Simulation summary

* CsRbPtC₂ (cesium rubidium platinum carbide) [P3̄m1, no. 164]: HSE06 computed band gap 1.87 eV
* RbBa₃Bi₄O₁₂ (rubidium barium bismuth oxide) [Im3̄m, no. 229]: r²SCAN, for the best-conducting or the mean polarisation energy of the lowest plasmon for the best-conducting or the mean polarisation 1.84 eV
* A-site-ordered perovskite SrCu₃Fe₄O₁₂: r²SCAN+U density 5.72 g/cm³, energy above competing phases 38 meV/atom, states at Fermi level 0.22 per eV per atom
* TlLuS₂ (thallium lutetium sulfide) [R3̄m, no. 166]: PBE0@PBE computed smallest direct gap 3.860 eV
* Rb2PtC2 [P-3m1], -1.5% biaxial strain in the (0001) plane: PBEsol (remark: without LO-TO splitting) top optical phonon 1797 cm-1; vs experimental value: unstrained Rb2PtC2 (P-3m1): highest zone-centre phonon 1833 cm⁻¹ (powder, Raman)
* ScSe [Fm-3m], on the lattice of ScS: PBEsol density of states within about 0.2 eV of the Fermi level 0.474 states/eV per atom, mean Fermi velocity 7.853 10⁵ m/s, shear modulus (Hill average) 63.02 GPa, Young's modulus (Hill average) 167.2 GPa, elastic constant C11 400.3 GPa, elastic constant C12 40.58 GPa
* CsTlHfO₃ (cesium thallium hafnium oxide) [Cmcm, no. 63]: HSE06 computed least direct gap 4.07 eV
* NaAlTe₂ (sodium aluminum telluride) [I4̄2d, no. 122]: r2SCAN net moment 0.00 μB/atom
* ZrPdAgIn intermetallic [F4̄3m, no. 216]: r2SCAN density 9.45 g/cm³, cohesive energy 4.24 eV/atom, states at Fermi level 0.37 per eV per atom
* rock-salt SnSb [Fm-3m]: LDA volume 27.6 Å³/atom; vs experimental value: volume 28.79 Å³/atom (diffraction)
* LuMgPd₂ intermetallic [P4/mmm, no. 123]: r2SCAN share of sunlight that a flat surface absorbs 31 %, plasmonic quality −ε1/ε2 at 633 nm 0.82, reflectance at 633 nm 62 %, transmittance of daylight through a film 10 nm thick 43 %, contrast of the reflectance between polarisations at 633 nm 26 points, mean ε2 of the transitions between bands from 800 to 2500 nm 23.9
* CaSr₂Bi₂ intermetallic [P3̄m1, no. 164]: r2SCAN volume 38.9 Å³/atom